MoCl6 in P-31m, under 0.5 GPa | HSE06+D3 | lowest optical phonon frequency at Γ (imaginary shown as negative): 55.80 cm^-1
CuHg2BSe2S2 in C2, 1 + 1 superlattice | r²SCAN | computed band-gap energy: 0.19 eV
PdAu2O4 in P4/ncc | r²SCAN (remark: without LO-TO splitting) | highest-frequency Γ mode without LO–TO splitting: 639 cm^-1
C7H9Cl3GaN in P-1 | r²SCAN+rVV10 | mean atomic volume: 12.4 Å3/atom [experimental value: volume 13.16 Å³/atom (143 K, diffraction)]
epsilon-VO(PO4) in Cc | r²SCAN | computed Eg of the non-polar reference phase: 1.48 eV
TiNb2Mo in Fm-3m | r²SCAN | fractional change in magnetic moment per fractional change in volume: 3.72 | bulk modulus (K): 172 GPa
MnTaO4 in P-1, T/K = 300 | r²SCAN+U | median mean free path Λ of thermal energy carriers: 49 nm | median group speed of heat-conducting phonon modes: 2.9 km/s | median relaxation time of heat-carrying phonons: 13 ps
Ba3Fe2RhO9 in P-3m1 | r²SCAN+U | energy separation to the next valence band of the same spin: 0.00 eV
LiY(BH4)4 in P-42m | HSE06 | computed band-gap energy: 6.95 eV
BaGa2O4 in Ama2 | r²SCAN | linear strain along a (%) per 1% increase in volume: 0.41 | per cent change in b-axis length for a unit-cell volume change of 1 per cent: 0.16 | percent c-axis strain at 1% volumetric strain: 0.44
Pt(IO3)4 in P-1 | r²SCAN | r2SCAN band gap before spin-orbit correction: 2.22 eV
dolomite CaMg(CO3)2 in R-3, Li on the Mg site | r²SCAN with HSE06 band edges (remark: further charges may be stable) | number of unpaired spins in charge state 0: 1 | number of unpaired spins in charge state -1: 0.00
Mg4Pt5Al in P4/mmm | r²SCAN | Vzz(Al): -0.32 ×10²¹ V/m² | η of the EFG at Al: 0.00 | magnitude of the Al quadrupole coupling constant: 1.15 MHz | Al NQR frequency ν_NQR (highest line): 0.344 MHz
MgCaSe2 in R3m | PBEsol (remark: without LO-TO splitting) | highest-frequency Γ mode without LO–TO splitting: 284 cm^-1
Y3Zr2NbN6 in C2/m | r²SCAN | ωp: 4.75 eV | rms Fermi velocity ⟨v_F²⟩^(1/2): 5.83 ×10⁵ m/s | ρλ: 13.4 ×10⁻¹⁶ Ω m² | minimum plasma frequency: 4.32 eV | maximum Drude plasma frequency: 5.09 eV | ρλ product along the best axis: 12.2 ×10⁻¹⁶ Ω m²
Co3CuInBi in P3m1 | r²SCAN (remark: doubtful: it includes the strain energy of another functional's geometry) | formation energy per atom: 0.43 eV per atom
Pt5In in P-62m, (0001) plane strained biaxially by -0.8% | PBEsol (remark: without LO-TO splitting) | highest-frequency Γ mode without LO–TO splitting: 181 cm^-1
FrLuS2 in P6_3/mmc, Ca on the Lu site, 1/8 substitution | DSH | computed HOMO-LUMO gap: 0.000 eV
C10H10F6N2PPd in P-1 | r²SCAN+rVV10 | mean atomic volume: 9.8 Å3/atom
Sr2ZnP2 in Ibam, Zn-site vacancy | HSE06 (remark: further charges may be stable) | charge-state transition level (-/2-) referenced to the VBM: 0.10 eV | charge-state transition level (-/2-) under the CBM: 1.30 eV
YSeS in Immm | r²SCAN+SOC | VB spin splitting: 0.00 meV | valence-band spin-splitting coefficient α: 0.00 eV Å | conduction-electron spin splitting: 0.00 meV | conduction-band spin-splitting coefficient α: 0.00 eV Å
Sr2GaSn in P2_1/m | r²SCAN | CIE L*: 73 | CIELAB a*: 2 | yellowness (b*): 0.00 | CIELAB chroma: 2
Zr2CoRu in P4/mmm | r²SCAN | local magnetic moment on Zr: -0.10 μB | local magnetic moment on Co: 1.53 μB | local magnetic moment on Ru: 0.06 μB
cubic ZnS (110)/MoO3 (100) heterointerface | r²SCAN+rVV10 with HSE06 band edges | valence band lineup (ZnS measured from MoO3): 2.64 eV | conduction band lineup (ZnS measured from MoO3): 2.84 eV
FeTaNbO6 in P4_2nm | r²SCAN+U | c-axis hole effective mass: 8.1 m0
NiPt in Pmmn | r²SCAN | interband imaginary permittivity ε″ at 0.5 eV: 65 | interband imaginary permittivity ε″ at 0.75 eV: 50 | interband imaginary permittivity ε″ at 1 eV: 44 | interband imaginary permittivity ε″ at 1.25 eV: 39 | interband imaginary permittivity ε″ at 1.5 eV: 34 | interband imaginary permittivity ε″ at 2 eV: 24
FeSeS in Pmn2_1, T/K = 300 | r²SCAN | median mean free path Λ of thermal energy carriers: 57 nm | median group speed of heat-conducting phonon modes: 3.7 km/s | median relaxation time of heat-carrying phonons: 15 ps
NiFeGaO4 in P4_122 | r²SCAN+U | mean atomic volume: 10.3 Å3/atom
CuScS2 in P3m1 | GW (G0W0@r²SCAN) | renormalisation factor Z at the valence-band maximum: 0.72 | quasiparticle renormalization factor Z at the CBM: 0.73
2D heterostructure PtSSe/InSe | HSE06 with r²SCAN's spin-orbit shift | computed band gap Eg of InSe: 2.39 eV | computed band gap Eg of PtSSe: 2.11 eV
Ho3Ir2Ge3 in Cmcm | r²SCAN | Fermi-level density of states g(EF) in the presence of SOC: 0.35 per eV per atom
hausmannite (Mn3O4) | vdW-DF3-opt2 | spin moment at the Mn site: 3.67 μB [experimental value: ordered moment 4.65 μB (for Mn, the largest, on the Mn²⁺ site, at 4.2 K, by neutron diffraction)]